First-principles data

| compound | symmetry | system | method | remark | result | observed |
|---|---|---|---|---|---|---|
| CuFeV₄O₁₂ | C2, monoclinic | - | r²SCAN+U | - | effective mass of electrons 8.00 m_0 | - |
| NbO2I | Pnma | electrons | HSE06 + spin-orbit coupling | - | Seebeck coefficient (1e+18 cm⁻³ doping, 600 K) -614 μV/K; Seebeck coefficient (1e+19 cm⁻³ doping, 600 K) -418 μV/K; Seebeck coefficient (1e+20 cm⁻³ doping, 600 K) -234 μV/K; Seebeck coefficient (1e+21 cm⁻³ doping, 600 K) -126 μV/K | - |
| K₃Ge(OH)S₃·H₂O | P1̄, triclinic | vacant H site, site 2i at 0.36 0.08 0.38 | r²SCAN with HSE06 band edges | - | free-to-bound emission linewidth at 300 K (electron capture in charge state 0) 0.55 eV | - |
| Zr₃Al₂O | P4₁32, cubic | (110) face, 2 Zr termination above 2 Al | r2SCAN | - | scalar surface stress ½ Tr f (positive if tensile) 1.7 N/m | - |
| Sc₂MoO₆ | P321, trigonal | - | r²SCANh | - | calculated smallest valence-to-conduction band separation at the same k-point 3.65 eV; density 4.50 g/cm³; energy above the lowest-energy combination of other phases 39 meV atom⁻¹ | - |
| HfZrO4 | Pc | Al on Hf's site next to W on Hf's site, an ordered alloy | r2SCAN | some electrons of Al_Hf–W_Hf(-4) may be the host's own; Al_Hf–W_Hf(-4) may not be converged | (2-/4-) charge transition level above the VBM 4.27 eV | - |
| Ce3ONSe2 | C2/m | - | r2SCAN | - | first-neighbor distance r(Ce–N) 2.21 Å; first-neighbor distance r(Ce–O) 2.38 Å; first-neighbor distance r(Ce–Se) 2.95 Å | - |
| LaYGa₂O₆ | Pmc2₁, orthorhombic | - | r2SCAN | - | one-dimensional rms displacement of La atoms at 0 K 0.032 Å; one-dimensional rms displacement of Y atoms at 0 K 0.036 Å; one-dimensional rms displacement of Ga atoms at 0 K 0.035 Å; one-dimensional rms displacement of O atoms at 0 K 0.055 Å | - |
| KTl₃Br₆ | P2₁/c, monoclinic | - | r²SCAN+rVV10 | - | effective mass of electrons 10.00 m_0 | - |
| CoNi₃Pt₂ | P1̄, triclinic | (001) face, slab: large | r2SCAN | - | r2SCAN-calculated oxygen adsorption energy ΔE_O 0.86 eV | - |
| Ba4In2Te2Se5 | P4/mbm | Se on Te's site | r²SCAN+rVV10 with HSE06 band edges | further charges may be stable | unpaired electron count at charge +1 1; unpaired electron count at charge 0 0.00 | - |
| NiV₃O₈ | P1, triclinic | neutral vacant Ni site | r²SCAN+U | - | vacancy-induced Δμ_tot -4 μ_B | - |
| iron(III) oxyfluoride | P2₁/c, monoclinic | - | r²SCAN+U | - | calculated smallest valence-to-conduction band separation at the same k-point 2.91 eV | - |
| BaVO₂(SeO₃)F | Pbca, orthorhombic | - | r2SCAN | - | m*_DOS (electrons) 29 m_0; conduction band effective density of states N_c at 300 K 4e+21 cm⁻³; ΔE to next CB 0.00 eV; hole mass 5.8 m_0; m_dh* 5.8 m_0; valence band effective density of states N_v at 300 K 3.5e+20 cm⁻³ | - |
| Cs3As2Br9 | P-3m1 | - | r²SCAN+rVV10 shifted to the HSE06 gap | - | refractive index for 589 nm light polarised normal to the c axis 2.47; refractive index for 589 nm light polarised parallel to the c-axis 2.50 | - |
| Y₆BiAs₂Se₃ | C2/m, monoclinic | - | r²SCAN+rVV10 | - | N(E_F) 0.34 per eV per atom | - |
| ordered Ta₀.₅Nb₀.₅Mn | P4/mmm, tetragonal | - | PBEsol + spin-orbit coupling | - | plasma energy ħω_p along a 4.5 eV; plasma energy along the c axis 4.5 eV | - |
| Ba₄Nd₂Cu₂O₉ | P4̄n2, tetragonal | - | r²SCAN+U | - | V/N 16 A^3/atom | volume = 16.60 Å³/atom (diffraction) |
| ordered HfS₀.₅Se₁.₂₅Te₀.₂₅ | P3m1, trigonal | - | PET-OMat-S (machine-learned potential) | doubtful: it includes the strain energy of another functional's geometry | formation enthalpy -1.3 eV per atom | - |
| α-ZnP2 | P43212 | Ge on P's site, site 8b at 0.18 0.7 0.44 | r²SCAN with HSE06 band edges | - | zero-phonon energy for electron capture at a centre of charge 0 1.28 eV; Franck–Condon relaxation energy on electron trapping by the 0 charge state 0.17 eV; mean phonon energy E_ph for capture of an electron by the 0 charge state 28 meV; lower bound on the Huang–Rhys factor S for electron capture in charge state 0 6.1; configuration-coordinate crossing-point barrier for electron capture by the 0 charge state 1.83 eV; PL peak position for radiative electron capture by the 0 charge state 1.11 eV | - |
| BaCa₂Zr₂O₇ | Imm2, orthorhombic | - | r2SCAN | - | magnitude of the Ca quadrupole coupling constant 3.10 MHz; highest nuclear quadrupole resonance frequency of calcium 0.662 MHz; V_zz(Zr) -9.23 ×10²¹ V/m²; zirconium electric field gradient (EFG) asymmetry parameter 0.35; magnitude of the Zr quadrupole coupling constant 39.3 MHz; highest nuclear quadrupole resonance frequency of zirconium 11.5 MHz | - |
| Y₂MgIr₂ | Immm, orthorhombic | - | r2SCAN | - | Fermi-level density of states g(E_F) in the presence of SOC 0.43 per eV per atom; E_coh (SOC) 5.32 eV per atom | - |
| Nb₃V₈Sn | P3m1, trigonal | - | r2SCAN | - | ρλ figure of merit along the worst transport axis 43.4 ×10⁻¹⁶ Ω m² | - |
| BaRhZn₃ | C2/m, monoclinic | - | r2SCAN | - | formation enthalpy -0.3 eV per atom | - |
| cubic ZrRu(100) grown on monoclinic TiS₃(001) | - | - | r²SCAN+rVV10 | this method failed a lab check: work of separation | separation work 4.77 J/m2 | - |
| ZrSnF₆ | Fm3̄m, cubic | - | r2SCAN | - | m*_DOS (electrons) 3.7 m_0; conduction band effective density of states N_c at 300 K 1.8e+20 cm⁻³; ΔE to next CB 0.18 eV; hole mass 0.83 m_0; m_dh* 2.0 m_0; valence band effective density of states N_v at 300 K 7.1e+19 cm⁻³ | - |
| Sn5SeS4 | C2/m | - | r²SCAN + spin-orbit coupling | The undoped crystal's own electrons and holes change the coefficient by 10 μV/K or more up to 10¹⁹ per cm³ at 300 K, up to 10²⁰ at 600 K and up to 10²⁰ at 900 K, and the second set's often at heavier doping and lower temperature too. Those values, of which some even have their sign reversed, hang on the gap, and on giving electrons and holes the same relaxation time. r2SCAN usually makes a gap too narrow. HSE06 gives these bands a gap of 0.13 eV | S_undoped(300 K) -52 μV/K; S_undoped(600 K) -34 μV/K; S_undoped(900 K) -18 μV/K | - |
| CsAu2PSe4 | I222 | - | r²SCAN+rVV10 | - | m_h* (∥ b) 0.46 m_0; hole effective mass along c 0.57 m_0; m_h* (∥ a) 2.1 m_0 | - |
| K₂GeAs₂ | Ibam, orthorhombic | - | HSE06 + spin-orbit coupling | - | intrinsic a-axis thermopower at 900 K -622 μV/K; S_b (undoped, 900 K) -482 μV/K; thermoelectric power of the undoped crystal parallel to the c axis at 900 K 9 μV/K | - |
| Cs2RbAg3P2 | R-3m | - | r²SCAN+rVV10 | - | average net Bader charge per Cs atom 0.70 e; average net Bader charge per Rb atom 0.80 e; average net Bader charge per Ag atom -0.10 e; average net Bader charge per P atom -0.96 e | - |
| SrEuW₄O₁₂ | Pmm2, orthorhombic | - | r²SCAN+U | - | magnitude of m_s(Eu) with SOC 6.64 μ_B; total spin magnetic moment with spin-orbit coupling 5.96 μB per formula unit | - |
| Sr₂CuAu₃Zn₄ | P4̄m2, tetragonal | - | r2SCAN | - | Fermi-level density of states g(E_F) in the presence of SOC 0.40 per eV per atom | - |